DFT results

When BiAg3Te4 [C2/m] is calculated with r²SCAN+rVV10, the formation energy per atom is -0.09 eV/atom.
When TiW2N3 [Cm] is calculated with AM05 (remark: doubtful: it includes the strain energy of another functional's geometry), the formation energy per atom is -0.88 eV/atom.
When Y2TiIr3Ge4 [P-4m2] is calculated with DFT (r2SCAN), the formation energy per atom is -0.81 eV/atom.
We ran r²SCAN+rVV10 on C3H8O6P2Zn [P2_1/c] and found that its formation energy per atom is -1.10 eV/atom.
When MoMn2C2 [Cmcm] is calculated with DFT (r2SCAN), the formation energy per atom is 0.05 eV/atom.
We ran DFT (r2SCAN) on Ti24Zn11CaO60 [Imm2] and found that its formation energy per atom is -2.84 eV/atom.
When GaPCl [R-3m] is calculated with r²SCAN+rVV10, the formation energy per atom is -0.80 eV/atom.
When Al2GaPd4Mg [R-3m] is calculated with DFT (r2SCAN), the formation energy per atom is -0.79 eV/atom.
We ran optB88-vdW on BiZrSe [Immm] and found that its formation energy per atom is -0.79 eV/atom.
We ran DFT (LDA) on AgAuCdGeTe4 [I-4] (remark: doubtful: it includes the strain energy of another functional's geometry) and found that its formation energy per atom is -0.07 eV/atom.
We ran DFT (LDA) on AlCu2PtSc4 [R-3m] (remark: doubtful: it includes the strain energy of another functional's geometry) and found that its formation energy per atom is -0.58 eV/atom.
We ran r²SCAN+rVV10 on HoTe3 [Cmcm] and found that its formation energy per atom is -1.06 eV/atom.
When alpha-AlH3 is calculated with DFT (r2SCAN), the formation energy per atom is -0.07 eV/atom. Experimentally, it has a formation enthalpy of -2.7 kcal/mol (298 K).
When GdNi5 [P6/mmm] is calculated with DFT (r2SCAN), the formation energy per atom is -0.27 eV/atom. In experiments on it, the formation enthalpy is -165 kJ/mol (powder, direct synthesis calorimetry).
We ran DFT (r2SCAN) on AlRaSi4O3N5 [Cmc2_1] and found that its formation energy per atom is -2.00 eV/atom.
We ran BEEF-vdW on Ni3Sr2O8 [C2/m] (remark: doubtful: it includes the strain energy of another functional's geometry) and found that its formation energy per atom is -1.41 eV/atom.